compound & space group & system & theory & remark & result & experimental value \\
\hline
Nb$_7$Ru$_6$B$_8$ & No. 175 & - & r²SCAN & - & DOS(E$_F$) 0.39 per eV per atom & - \\
C4H6N2O3 & P212121 & - & r2SCAN+rVV10 & - & mean atoms-in-molecules (AIM) charge on C 0.58 e; mean atoms-in-molecules (AIM) charge on H 0.19 e; mean atoms-in-molecules (AIM) charge on O -1.03 e; mean atoms-in-molecules (AIM) charge on N -0.18 e & - \\
V$_2$Cr$_2$C$_3$ & No. 63 & - & r²SCAN & - & bulk modulus 236 GPa & - \\
CeEuCoH$_6$ & No. 216 & - & r²SCAN & - & net spin moment 0.00 μB per atom & - \\
H$_2$SeCl & No. 1 & - & HSE06+D3(BJ) & - & volume per atom 19.7 A^3/atom & - \\
TlAgSe & No. 62 & - & r²SCAN & without LO-TO splitting & highest optical phonon frequency at Γ 155 1/cm & - \\
AlH$_5$ & No. 10 & - & r2SCAN+rVV10 shifted to the HSE06 gap & - & principal index of refraction at λ = 589 nm with vibration direction 6° from c 1.61; n$_b$(589 nm) 1.74; n (λ = 589 nm, E nearly ⊥ bc) 1.81 & - \\
Ra$_3$Ti$_2$S$_7$ & No. 139 & - & r2SCAN+rVV10 & - & m* of holes parallel to the (001) plane 0.57 m0; m*$_h$,∥c 15 m0 & - \\
Hg$_2$TcF$_6$ & No. 2 & - & r²SCAN & - & energy above the convex hull 0.0 meV atom⁻¹; cohesive energy of the solid 3.37 eV per atom; ρ 6.99 g/cc; formation energy with SOC -1.976 eV per atom & - \\
trirutile-type MgTa$_2$O$_6$ & - & - & r²SCAN & - & temperature derivative of the energy gap at room temperature -0.24 meV/K; zero-point renormalization of the band gap -506 meV; ΔE$_g$ at room temperature relative to the static-lattice gap -528 meV; change in band gap from 0 to 300 K -22 meV; average electronic dielectric constant 4.70 & - \\
Fe2IrO6 & P-31m & - & r2SCAN+U & - & largest atomic magnetic moment 3.87 μ_B; magnetic polarization J 0.92 T; spin polarization ratio at the Fermi energy (absolute value) 10 %; lowest energy among non-FM spin configurations, referenced to FM 49 meV per magnetic atom & - \\
AuAsSe & No. 8 & - & r2SCAN+rVV10 & - & ΔH$_f$ -0.06 eV per atom & - \\
I41/a SrMoO4(101) on P63/mmc WS2(0001) & - & - & r2SCAN+rVV10 & - & work of separation W$_{sep}$ 0.318 J m⁻²; shortest nearest-neighbour distance across the interface 2.83 Å; interfacial dipole -0.170 eV & - \\
InZrF$_5$ & No. 14 & - & r²SCAN & - & magnitude of C$_Q$(Zr) 26.9 MHz; highest nuclear quadrupole resonance frequency of zirconium 7.77 MHz & - \\
Cu$_3$PtO$_6$ & No. 146 & - & r²SCAN & without LO-TO splitting & highest optical phonon frequency at Γ 615 1/cm & - \\
Ti4NiZn & P4/mmm & - & r²SCAN & - & minimum Ti–Ni interatomic distance 2.61 Å; minimum Ti–Zn interatomic distance 2.75 Å & - \\
K$_3$La$_2$ScS$_6$ & No. 12 & - & r2SCAN+rVV10 & - & electric field gradient (EFG) V$_{zz}$ at lanthanum nuclei 7.14 ×10²¹ V/m²; η of the EFG at La 0.02; magnitude of C$_Q$(La) 35.6 MHz; highest nuclear quadrupole resonance frequency of lanthanum 7.62 MHz; electric field gradient (EFG) V$_{zz}$ at scandium nuclei 0.22 ×10²¹ V/m²; η of the EFG at Sc 0.59 & - \\
LiS$_8$ & No. 2 & under 3 GPa pressure & r2SCAN+D3(BJ) & - & min. optical phonon freq. at Γ (imag. as negative) 44.61 1/cm & - \\
MgAu$_{11}$ & No. 65 & - & r²SCAN & - & λ at the reflectance dip 470 nm; minimum reflectance of the dip 41 % & - \\
YAgSSe & No. 35 & - & r2SCAN+D3(BJ)-ATM & without LO-TO splitting & highest optical phonon frequency at Γ 302 1/cm & - \\
Ga2GeBr8 & C2/m & - & r2SCAN+rVV10 & - & ΔH$_f$ -0.82 eV per atom & - \\
ilmenite-type MgGeO$_3$ & No. 148 & - & DD-RSH-CAM with spin-orbit coupling & - & theoretical band-gap energy 7.68 eV & MgGeO3 (Pbca): optical gap = 5.68 eV (polycrystal, 295 K, diffuse reflectance) \\
Y$_2$NiCu & No. 38 & - & r²SCAN & - & 11 component of the elastic stiffness tensor in Voigt notation 109 GPa; 12 component of the elastic stiffness tensor in Voigt notation 63.9 GPa; 13 component of the elastic stiffness tensor in Voigt notation 68.8 GPa; 22 component of the elastic stiffness tensor in Voigt notation 97.3 GPa; 23 component of the elastic stiffness tensor in Voigt notation 59.0 GPa; 33 component of the elastic stiffness tensor in Voigt notation 96.1 GPa & - \\
KPbPS$_4$ & No. 11 & - & r2SCAN+rVV10 & - & volume per atom 25.2 A^3/atom & KPbPS4 (Pnma): volume = 26.24 Å³/atom (diffraction) \\